{"compound": "CoGeTeO6", "space_group": "Cm, no. 8", "method": "r2SCAN+U", "volume [Å3/atom]": 10.4}
{"compound": "Ni-Ag-Al compound Ni4AgAl5", "space_group": "P4/mmm, no. 123", "method": "AM05", "volume [Å3/atom]": 12.5}
{"compound": "Lu4Te3O4", "space_group": "C2/m", "method": "DFT-PBEsol", "volume [Å3/atom]": 19.2}
{"compound": "Cu2CdSnTe3Se", "space_group": "Cm, no. 8", "method": "r2SCAN+rVV10", "volume [Å3/atom]": 28.3}
{"compound": "Li2CdGeS4", "space_group": "Pmn2_1, no. 31", "method": "DFT-r2SCAN", "volume [Å3/atom]": 21.3, "lab value": "volume 21.10 Å³/atom (296 K, diffraction)"}
{"compound": "rhodium copper germanide Rh2CuGe", "space_group": "P4/mmm, no. 123", "method": "DFT-r2SCAN", "volume [Å3/atom]": 13.1}
{"compound": "TiTe", "space_group": "P-6m2", "method": "MACE-MPA-0 (machine-learned potential)", "volume [Å3/atom]": 21.1, "lab value": "TiTe (P63/mmc): volume 20.34 Å³/atom (diffraction)"}
{"compound": "potassium uranium tin telluride K2USnTe4", "space_group": "P2/m, no. 10", "method": "r2SCAN+rVV10", "volume [Å3/atom]": 36.2}
{"compound": "calcium rhodium platinum arsenide Ca2Rh3PtAs4", "space_group": "P-4m2, no. 115", "method": "DFT-r2SCAN", "volume [Å3/atom]": 18.2}
{"compound": "protactinium molybdenum oxide Pa2MoO6", "space_group": "I4/mmm, no. 139", "method": "DFT-r2SCAN", "volume [Å3/atom]": 12.2}
{"compound": "hafnium tantalum oxide HfTa2O7", "space_group": "C2/c, no. 15", "method": "DFT-r2SCAN", "volume [Å3/atom]": 12.2}
{"compound": "copper indium germanide Cu9In2Ge", "space_group": "P4/mmm, no. 123", "method": "DFT-r2SCAN", "volume [Å3/atom]": 13.3}